With PBE0, we obtain for HgZn5Te6 [P3m1] a theoretical direct band gap of 1.995 eV. Calculations on rhombohedral As$_4$Co$_4$SeTe$_3$ [R3, No. 146] with HSE06 hybrid DFT yield a theoretical direct band gap of 1.287 eV and a hole effective mass m$_h$* harmonically averaged over directions of 0.257 mₑ. Calculations on triclinic Br$_2$CsI$_4$In$_2$Y [P1, No. 1] (-1% [001] uniaxial strain) with GW (G₀W₀@r²SCAN) yield a theoretical direct band gap of 4.068 eV. With GLLB-SC, we obtain for orthorhombic ordered MoS$_{0.5}$Te$_{1.5}$ [Pmn2$_1$, No. 31] a theoretical direct band gap of 1.237 eV. With HSE06 hybrid DFT, we obtain for tetragonal Cd$_2$HgTe$_4$Zn [I$\bar{4}$, No. 82] a theoretical direct band gap of 1.213 eV. Calculations on gray Se (P = 6 GPa) with HSE12 yield a theoretical direct band gap of 1.055 eV. Measurements on Se (P3221) at ambient pressure find a smallest direct gap of 1.95 eV (at an unstated temperature). Calculations on rhombohedral AgCl$_6$Ta [R$\bar{3}$, No. 148] ((0001) in-plane biaxial strain of +0.75%) with HSE06 hybrid DFT yield a theoretical direct band gap of 3.367 eV. Calculations on tetragonal Be$_4$PbSSe$_4$ [I$\bar{4}$m2, No. 119] with DD-r²SCANH yield a theoretical direct band gap of 1.798 eV.